KNi2S2 (I4/mmm, Z = 2, diffraction) by measurement -> unit cell volume 184.4 Å³, or 18.44 Å³ per atom
TiFe2O4 (Fd-3m, Z = 8, diffraction) by measurement -> unit cell volume 623.7 Å³, or 11.14 Å³ per atom
Ca2BeSi2O7 (gugiaite, P-421m, Z = 2) by measurement -> unit cell volume 274.5 Å³, or 11.44 Å³ per atom
SrAuSb (P63/mmc, 6 atoms per cell, single crystal, powder XRD) by measurement -> unit cell volume 164.8 Å³, or 27.46 Å³ per atom
NdRuAsO (ZrCuSiAs type, tetragonal, P4/nmm, 8 atoms per cell, 300 K, powder XRD) by measurement -> unit cell volume 137.5 Å³, or 17.18 Å³ per atom
Er2SeO2 (P-3m1, Z = 1, diffraction) by measurement -> unit cell volume 83.97 Å³, or 16.79 Å³ per atom
HoNiSb (F-43m, 12 atoms per cell, diffraction) by measurement -> unit cell volume 248.9 Å³, or 20.74 Å³ per atom
C5H3NS (C2/c, 80 atoms per cell, 150 K, diffraction) by measurement -> unit cell volume 893.1 Å³, or 11.16 Å³ per atom
La3Te4 (Th3P4 type, I-43d, 28 atoms per cell) by measurement -> unit cell volume 890.6 Å³, or 31.81 Å³ per atom
CuCdSb (cubic, F-43m, 12 atoms per cell) by measurement -> unit cell volume 247.1 Å³, or 20.59 Å³ per atom